Calculated properties

formula  symmetry  case  functional  remark  result  lab value
Fe(H2PO4)2·2H2O  P2_1/c, no. 14  -  r2SCAN+U+rVV10 shifted to the HSE06 gap  -  energy at which direct absorption first reaches 1 per micrometre 5.83 eV; calculated E_onset − E_g 1.48 eV; energy at which direct absorption first reaches 10 per micrometre 7.88 eV; direct contribution to the absorption coefficient at 589 nm 0.00 per μm; ideal solar cell efficiency for a 0.5 μm thick absorber with direct absorption only 0.0 %  -
magnesium diselenite (MgSe2O5)  Pbcn, no. 60  -  DD-r2SCANH with spin-orbit coupling  -  calculated band gap 5.63 eV  -
BaSr4Co2N4  P4/ncc, no. 130  -  r2SCAN  -  shortest Co–N distance 1.79 Å; shortest Sr–N distance 2.59 Å; shortest Ba–N distance 2.94 Å  -
Au6Zn2Ga  C2/m, no. 12  -  r2SCAN  -  mean Bader charge on gold atoms -0.35 e; mean Bader charge on zinc atoms 0.68 e; mean Bader charge on gallium atoms 0.74 e  -
amorphous titanium lanthanum oxide (La/(Ti+La) = 0.41)  -  -  r2SCAN+rVV10  a learned potential made the glass  specific mass 5.02 g/cm^3  -
stannite copper zinc germanium selenide  -  -  HSE06+D3  -  atomic volume 21.1 Å³/atom  volume 21.73 Å³/atom (diffraction)
TlSbP2S6  P2_1, no. 4  point defect H(i), optimal growth conditions for forming the defect  r2SCAN+rVV10 with HSE06 band edges  further charges may be stable  energy of defect formation with the Fermi level at the gap centre 1.20 eV  -
Na5PuO6  C2/m  -  r2SCAN  -  root-mean-square displacement of oxygen atoms along a at 298 K 0.091 Å; O rms displacement from equilibrium along b, ⟨u_b²⟩^(1/2), at 298 K 0.089 Å; rms displacement of O along c at 298 K 0.093 Å  -